According to DFT-PBEsol, Au8In (I4/mmm) has a B<sub>0</sub> of 160 GPa.
According to DFT (r2SCAN), Mg<sub>4</sub>AuIn (Pmmm) has an unscreened Drude plasma frequency ħω_p of 6.08 eV, a lowest principal unscreened plasma frequency of 5.68 eV, a lowest plasmon energy of 10.23 eV, a plasmonic quality factor −ε<sub>1</sub>/ε<sub>2</sub> at 633 nm of 0.21, a solar absorptance at zero transmittance of 29 % and a luminous transmittance of a 10 nm thick film of 16 %.
At the r2SCAN+U level, K<sub>2</sub>CuCl<sub>2</sub>F<sub>2</sub> (Cmce) shows an atomic volume of 20 Å3/atom.
At the DFT (r2SCAN) level, Ca<sub>3</sub>Zn<sub>3</sub>In (C2/m) shows a plasma energy of 3.47 eV, a r.m.s. Fermi speed of 4.29 ×10⁵ m/s, a resistivity–mean free path product (ρλ) of 19.6 ×10⁻¹⁶ Ω m², a minimum plasma frequency of 2.78 eV, a largest principal plasma frequency of 4.43 eV and a product of bulk resistivity and mean free path (ρ<sub>0λ</sub>) along the optimal axis of 13.1 ×10⁻¹⁶ Ω m².
At the DFT (r2SCAN) level, Ni<sub>5</sub>Pd<sub>2</sub>Pt<sub>5</sub> (C2/m) shows a V<sub>zz</sub>(Pd) of -0.95 ×10²¹ V/m², a palladium electric field gradient (EFG) asymmetry parameter of 0.92, an unsigned quadrupole coupling constant (QCC) of Pd of 15.2 MHz and a frequency of the uppermost Pd NQR line of 4.08 MHz.
According to SevenNet-l3i5 (machine-learned potential), Sr<sub>2</sub>Ir<sub>2</sub>GaGe (P4mm) (remark: doubtful: it relaxed to a cell whose proportions differ from the given one's by over 8%) has a lowest Γ-point phonon frequency excluding acoustic modes (imaginary reported as negative) of 75.96 cm-1.
At the r2SCAN+rVV10 level, Ru(0001) on CaWO4(001) (scheelite structure) shows an interfacial distance of 1.80 angstrom.
According to DFT (r2SCAN), MnFe<sub>2</sub>Al<sub>3</sub> (P4/mmm) (12 GPa) has a lowest Γ-point phonon frequency excluding acoustic modes (imaginary reported as negative) of 184.8 cm-1.
At the r2SCAN+rVV10 level, the (20-1) surface of La2AlGe2 (C2/c) shows a work function φ of 3.2 eV.
According to r2SCAN shifted to the HSE06 gap, LiCaMoO<sub>4</sub>Cl (P2<sub>1</sub>/m) has a long-wavelength refractive index of 1.76, an optical dielectric constant of 3.09, a 589 nm refractive index of 1.79, a birefringence Δn at long wavelengths of 0.017, a double refraction for 589 nm light of 0.018 and a reciprocal dispersive power of 34.
At the DFT (r2SCAN) level, V<sub>13</sub>Mo<sub>3</sub> (Amm2) shows a formation energy of -0.1 eV per atom.
At the DFT (r2SCAN) level, BiScO3 (C2/c) shows a maximum polar LO phonon wavenumber of 643 cm-1.
According to r2SCAN+rVV10, BaAgBi (P-6m2) has a color coordinate L* of 75, a CIELAB a* of 0.00, a CIELAB b* of 12 and a C* of 12.
At the DFT (r2SCAN) level, Ta4NiP (I422) shows an optical reflectivity R at 450 nm of 51 %, an optical reflectivity R at 550 nm of 49 %, an optical reflectivity R at 633 nm of 51 % and an optical reflectivity R at 650 nm of 52 %.
According to DFT (r2SCAN), TaCr<sub>2</sub>Si<sub>6</sub> (C222) has a modulus of the Cr atomic spin moment with SO coupling of 0.68 μ_B.
At the DFT (r2SCAN) level, Mg3TcH7 (P63/mmc) shows a formation energy of -0.3 eV per atom.
According to DFT (r2SCAN), RbHf<sub>2</sub>Zr<sub>3</sub>N<sub>6</sub> (P-6m2) has a formation energy of -1.7 eV per atom.
At the r2SCAN+U level, BaLa<sub>5</sub>Cr<sub>5</sub>TiO<sub>18</sub> (P3) shows an electron effective mass in the ab plane of 3.1 m_e.
At the DFT-PBEsol level, LaO<sub>2</sub> (Immm) shows a lowest Γ-point phonon frequency excluding acoustic modes (imaginary reported as negative) of 114.8 cm-1, a directionally averaged lattice thermal conductivity κ<sub>L</sub> at 300 K of 8.897 W/m·K and an isotopically pure lattice thermal conductivity κ<sub>pure</sub> at 300 K, averaged over x, y and z of 8.904 W/m·K.
According to DFT-PBEsol, Hf<sub>2</sub>Se<sub>3</sub> (R-3) has an atomic volume of 22 Å3/atom.
At the DFT (r2SCAN) level, Ta7Si (P4/mmm) shows an atomic volume of 17 Å3/atom.
Measurements on BaTiSi3O9 (P-6c2) find a = 6.64, c = 9.754 Å (benitoite, low-pressure hexagonal, single crystal, 294 K, single-crystal X-ray diffraction). At the vdW-DF3-opt2 level, BaTiSi3O9 (P-6c2) shows a unit cell dimension a of 6.654 angstrom and a lattice parameter c of 9.833 angstrom.
According to hybrid DFT (HSE06), the (010) face of Na<sub>2</sub>PtS<sub>2</sub> (Immm) (d<sub>slab</sub> = 9.9 Å) has a calculated band-gap energy of 0.8 eV.
At the r2SCAN+rVV10 level, Fr2NaEuBr6 (Fm-3m) shows a nearest-neighbour Eu–Br distance of 2.83 angstrom, a nearest-neighbour Na–Br distance of 2.85 angstrom and a nearest-neighbour Fr–Br distance of 4.01 angstrom.